We ran HSEsol on Sc4Au6CuAg (I4mm, No. 107) and found that its calculated bandgap is 0.00 eV.
We ran HSE06 hybrid DFT on EuNiF5 (C2/c, No. 15) and found that its magnitude of the largest Eu magnetic moment within atomic spheres is 5.83 μ_B and its magnitude of the largest Ni magnetic moment within atomic spheres is 1.75 μ_B.
When Ba2PbThO6 (P2_1/c, No. 14) is calculated with r2SCAN meta-GGA, the mean atomic volume is 17.0 Å3/atom.
We ran r2SCAN with HSE06 band edges on Sb on Sn's site in BaSnSi3O9 (P-6c2) and found that its (−/+) level relative to the valence band maximum is 4.36 eV and its (−/+) level's depth below the conduction band minimum is 1.44 eV.
We ran r2SCAN+rVV10 on a-Ge0.47Si0.13Sb0.09Te0.31 (remark: a learned potential made the glass) and found that its mass per unit volume is 5.139 g/cm^3, its modulus of elasticity in tension is 41.984 GPa, its mean coordination number (MCN) is 3.293, its bond length averaged over all bonds is 2.572 angstrom and its ΔE_f is 0.107 eV atom⁻¹.
When 1L-WTeS/1L-PdS2 is calculated with r2SCAN+rVV10 with HSE06 band edges (remark: this method failed a lab check: barrier for holes), the band offset VBM(PdS2) − VBM(WTeS) is -0.184 eV.
We ran r2SCAN meta-GGA on Ba4ZrTi3O12 (I4mm, No. 107) and found that its magnetic moment is 0.00 μ_B/atom.
When a MgHg3Se4(110) slab (I-42m, No. 121) (outermost layer Hg2Se2, subsurface MgHgSe2, from the bulk band edges) is calculated with HSE06 hybrid DFT, the surface ionization potential is 6.15 eV.
We ran r2SCAN meta-GGA on CaEu2Al2Ge4 (C2/m) and found that its Ca 3d contribution to N(E_F) in states per eV per Ca atom is 0.031, its Eu 5d contribution to N(E_F) in states per eV per Eu atom is 0.072, its Eu 4f contribution to N(E_F) in states per eV per Eu atom is 0.45, its Al 3p contribution to N(E_F) in states per eV per Al atom is 0.012, its Ge 4s contribution to N(E_F) in states per eV per Ge atom is 0.003 and its Ge 4p contribution to N(E_F) in states per eV per Ge atom is 0.056.
We ran r2SCAN meta-GGA on TiVMo2O6 (R3) (+3.6% biaxial strain in the (0001) plane) (remark: doubtful: the cells may be in different spin or electronic states, so their differences needn't come from the stated change) and found that its magnetic moment is 0.52 μ_B/atom.
When Y3PtAl3Sn2 (P-62m, No. 189) is calculated with r2SCAN meta-GGA, the Y 4d contribution to N(E_F) in states per eV per Y atom is 0.63, the Pt 5d contribution to N(E_F) in states per eV per Pt atom is 0.40, the Al 3p contribution to N(E_F) in states per eV per Al atom is 0.28, the Sn 5s contribution to N(E_F) in states per eV per Sn atom is 0.036 and the Sn 5p contribution to N(E_F) in states per eV per Sn atom is 0.18.
We ran Boltzmann equation in PET-MAD, on a structure that the potential relaxed and DFT didn't on Zn3GeP2Se2 (P-4m2) (temperature: 300) and found that its mean lattice thermal conductivity κ_L at 300 K (BTE, machine learning potential) is 18.96 W/m·K, its MLIP-BTE lattice thermal conductivity κ_L in the best-conducting direction at 300 K is 21.15 W/m·K, its lowest principal lattice thermal conductivity (LTC) at 300 K from a phonon BTE calculation with a machine learning potential (MLP) is 14.58 W/m·K, its max-to-min anisotropy ratio of the phonon thermal conductivity at 300 K from BTE calculations with a machine-learned force field is 1.45, its average isotopically pure lattice thermal conductivity at 300 K (BTE, machine-learning potential) is 20.28 W/m·K and its mean ratio of phonon linewidth to phonon frequency at 300 K from the Boltzmann equation with MLIP force constants is 0.80 %.
When Gd2FeSbO7 (Imma, No. 74) is calculated with r2SCAN+U, the V_zz at the Fe nucleus is -5.76 ×10²¹ V/m², the Fe quadrupolar asymmetry parameter η_Q is 0.81, the V_zz at the Sb nucleus is 13.0 ×10²¹ V/m², the Sb quadrupolar asymmetry parameter η_Q is 0.34, the absolute value of eQV_zz/h at the antimony nucleus is 170 MHz and the highest-frequency Sb NQR line is 50.0 MHz.
We ran r2SCAN+rVV10 on SnSe2 (R-3m, No. 166) and found that its K/G is 1.69, its longitudinal sound velocity is 3.11 km/s, its shear sound velocity is 1.79 km/s, its average sound velocity is 1.98 km/s, its Debye temperature is 198 K and its minimum lattice thermal conductivity is 0.42 W/m·K. Measurements on SnSe2 (1T, CdI2-type, P-3m1) find a Debye temperature of 180 K (powder, calorimetric, low-temperature heat capacity).
We ran r2SCAN meta-GGA on NbPt5Cu (P4/mmm) and found that its average QTAIM atomic volume of Nb is 11.3 Å3, its average QTAIM atomic volume of Pt is 17.7 Å3 and its average QTAIM atomic volume of Cu is 10.2 Å3.
We ran r2SCAN+rVV10 on K2(O2)Cl2 (P-3m1, No. 164) and found that its electron effective mass m_n* (density of states) is 21 mₑ, its N_C (300 K) is 2.5e+21 per cm³, its separation between the lowest conduction band and the next one of the same spin is 0.00 eV, its energy of the opposite-spin conduction band minimum above the CBM is 3.62 eV, its hole effective mass is 4.1 mₑ and its hole density-of-states effective mass is 4.9 mₑ.